Simulation summary

Zr5Mn (C2/m) | r²SCAN | manganese site moment: 3.51 Bohr magnetons
ZnInAlTe2Se2 (P1) | r²SCAN | refractive index for light polarized at θ = 70° from z and φ = 170° from x: 2.676 | refractive index for light polarized at θ = 49° from z and φ = 62° from x: 2.690 | refractive index for light polarized at θ = 47° from z and φ = −81° from x: 2.746
TbEr2YN4 (P2/m) | r²SCAN (remark: 4f levels left out) | energy above the convex hull: 5 meV atom⁻¹ | calculated density: 9.21 g/cc
SrCuP2O7 (P21/c) | r²SCAN | number of 3d electrons per copper atom in filled states: 9.2 | occupied Cu 3d band centre relative to the VBM: -1.82 eV | number of 3p electrons per phosphorus atom in filled states: 1.1 | occupied P 3p band centre relative to the VBM: -5.87 eV | number of 2p electrons per oxygen atom in filled states: 5.1 | occupied O 2p band centre relative to the VBM: -3.50 eV
lanthanum oxybromide (P4/nmm), electrons in the conduction band | HSE06 + SOC | thermoelectric power at 300 K and a carrier density of 1e+18 cm⁻³: -427 uV/K | thermoelectric power at 300 K and a carrier density of 1e+19 cm⁻³: -235 uV/K | thermoelectric power at 300 K and a carrier density of 1e+20 cm⁻³: -83 uV/K
Nb3WMo8 (Immm), (001) surface, 4.7 Å film | HSEsol | calculated bandgap energy: 0.0 eV
FrCuF5 (Immm) | HSE06 | maximum absolute site-projected moment within Cu spheres: 0.57 Bohr magnetons
Ba2TaPbO6 (P4/mmm) | MACE-MPA-0 (machine-learned potential) (remark: without LO-TO splitting) | top zone-centre optical mode: 689 cm^-1
B1 zinc sulphide | PBEsol | V/N: 16 Å³ per atom; vs experimental value: ZnS (4-layer polytype, P63mc): volume = 19.81 Å³/atom (diffraction)
La12Ru2Pt5 (C2/m) | r²SCAN | saturation magnetization: 0.012 T | DOS spin polarization at E_F: 11 %
BaIn6Sn2 (P4/mmm) | r²SCAN | interband ε_2 at 0.5 eV: 113 | interband ε_2 at 0.75 eV: 90 | interband ε_2 at 1 eV: 81 | interband ε_2 at 1.25 eV: 53 | interband ε_2 at 1.5 eV: 40 | interband ε_2 at 2 eV: 25
Cs3Pm2BiSe6 (C2/m) | r2SCAN+rVV10 (remark: 4f levels left out) | calculated direct band gap: 2.79 eV
Sc4GeTe3 (Cmmm) | r²SCAN | V/N: 25 Å³ per atom
Y2NiZn(110) surface (Fm-3m), d_slab = 4.8 Å | PBEsol | surface energy per unit area: 1.1 J m-2
Sr4Tc3O10 (I4/mmm) | r²SCAN | minimum Tc–O interatomic distance: 1.98 Å | minimum Sr–O interatomic distance: 2.44 Å
CaMg2Rh (Pnma) | r²SCAN | mean phonon frequency ⟨ω⟩ for Ca atoms: 155 cm^-1 | mean phonon frequency ⟨ω⟩ for Mg atoms: 215 cm^-1 | mean phonon frequency ⟨ω⟩ for Rh atoms: 102 cm^-1
SrNiBi2 (C2/m) | r2SCAN+rVV10 | minimum Ni–Bi interatomic distance: 2.59 Å | closest Bi–Bi contact distance: 3.23 Å | minimum Sr–Ni interatomic distance: 3.23 Å
hexagonal rhenium diboride | PBE0 | elastic stiffness c33: 1126 GPa | elastic stiffness c44: 292 GPa | elastic stiffness c66: 258 GPa; vs experimental value: C33 = 1023 GPa (hexagonal ReB2 type, 295 K, resonant ultrasound spectroscopy), C44 = 269 GPa (hexagonal ReB2 type, 295 K, resonant ultrasound spectroscopy), C66 = 241 GPa (hexagonal ReB2 type, 295 K, resonant ultrasound spectroscopy)
Ta2GaC (R-3m) | r²SCAN | interband ε_2 at 3 eV: 16 | interband ε_2 at 5 eV: 8.5
NiCu5 (Cmmm), at 5 GPa | PBEsol+SOC | density of states within about 0.2 eV of the Fermi energy: 0.374 states/eV per atom
RbCoFeF6 (P-1) | r2SCAN+U (remark: has imaginary modes) | most imaginary phonon frequency: -40 cm^-1 | max. phonon frequency: 604 cm^-1
Sc3Rh2Si4 (C2/m) | r²SCAN | density of states at the Fermi energy: 0.52 per eV per atom
Nb8Fe15Ru (R-3m) | r²SCAN | net spin moment: 1.4 Bohr magnetons per atom
AuSnSe2 (R-3m) | r²SCAN | shear modulus of elasticity: 23.8 GPa | E: 64.7 GPa | negative ratio of transverse to axial strain: 0.36 | calculated density: 8.64 g/cc | inverse volume compressibility: 77.1 GPa | universal elastic anisotropy (A_U): 0.13